First-principles data

Formula  Space group  Case  Functional  Atomic volume [A^3/atom]  measured
C₁₈H₁₀Cl₂P₂  P2₁/c  -  HSE06+D3  12.4  -
LaRuIr2Al4  R-3m  -  r²SCAN  17.4  -
C₁₀H₁₆Ag₂Br₄N₄  P2₁/c  -  r2SCAN+rVV10  12.1  volume 12.67 Å³/atom (291 K, diffraction)
C₆H₂₂Br₄N₂Sn  P1̄  3 GPa  PET-MAD-S 1.6+D3(BJ) (machine-learned potential)  9.7  -
Sn₂BiNbO₆  R3  -  r2SCAN+rVV10  17.6  -
silicon monoselenide  Cmc2₁  -  r²SCAN  25.6  -
Sc₄ZrAg  P4/mmm  +1.6% isotropic strain within the (001) plane  MACE-MPA-0 (machine-learned potential)  23.4  -
RuNi₃Co₂  P3m1  -  PBEsol  11.0  -